DFT results

InGaSSe, ultrathin sheet, bilayer, one layer rotated by 180°, Se directly above In by PBE+rVV10L → computed band gap 1.2 eV
orthorhombic calcium carbonate (CaCO3) (space group P212121, No. 19) by an optimally tuned hybrid → computed band gap 9.7 eV
CoBrF (space group I212121) by r2SCAN+U → computed band gap 3.6 eV
antifluorite lithium sulfide, external pressure of 3 GPa by DFT-HSE06 → computed band gap 4.3 eV
cubic Li2PtAl (space group F-43m, No. 216) by DFT-PBEsol → computed band gap 0.0 eV
AlO(OH) (space group Fdd2) by DFT-HSE06 → computed band gap 7.9 eV
CaAlTaO5 (space group C2/c) by DFT-HSE06 → computed band gap 5.6 eV
monoclinic Na2In2Se3S (space group Cm, No. 8) by DFT-PBEsol → computed band gap 1.1 eV [experiment: NaInS0.5Se1.5 (alloy, R-3m): band gap = 2.48 eV (optical reflectance)]
orthorhombic Lu2AlGaB8 (space group Amm2, No. 38) by SCAN → computed band gap 0.0 eV
hexagonal Ho2Tl (space group P63/mmc, No. 194) by DFT-PBE (remark: 4f levels left out) → computed band gap 0.0 eV
trigonal InAlPSb (space group P3m1, No. 156) by DFT-PBE → computed band gap 0.0 eV
rhombohedral SrSnN2 (space group R-3m, No. 166) by DFT-HSE06 → computed band gap 2.2 eV
rhombohedral (H3O)2KAl3F12 (space group R-3m, No. 166) by r2SCAN+rVV10 → computed band gap 7.9 eV
2H-WSeS (space group P63mc) by DFT-HSE06 → computed band gap 1.5 eV [experiment: WSeS (P3m1): optical gap = 1.89 eV (film, 1 layer, 4 K, reflectance contrast and photoluminescence)]
triclinic SbCl2F (space group P-1, No. 2) by r2SCAN+rVV10 → computed band gap 3.8 eV
trigonal SnSiF6 (space group P3, No. 143) by DFT-HSE06 → computed band gap 6.2 eV
tetragonal Cs3Hg2F7 (space group I4/mmm, No. 139) by r2SCAN+rVV10 → computed band gap 1.8 eV
Cs2CoSiO4 (space group Cmc21) by r2SCAN+U → computed band gap 3.6 eV
tetragonal LiFeI4 (space group P-42c, No. 112) by DFT-HSE06 → computed band gap 2.3 eV
TeSeO4 (space group Ima2) by DFT-HSE06 → computed band gap 4.2 eV
WReO6 (space group Fm-3m) by DFT-r2SCAN → computed band gap 0.0 eV
tetragonal LuBi2O4Cl (space group P4/mmm, No. 123) by DFT (LDA) → computed band gap 1.2 eV
orthorhombic IrPdB (space group Fdd2, No. 43) by DFT-r2SCAN → computed band gap 0.0 eV
orthorhombic RuOsGe2Si (space group Pbcn, No. 60) by DFT-HSE06 → computed band gap 1.0 eV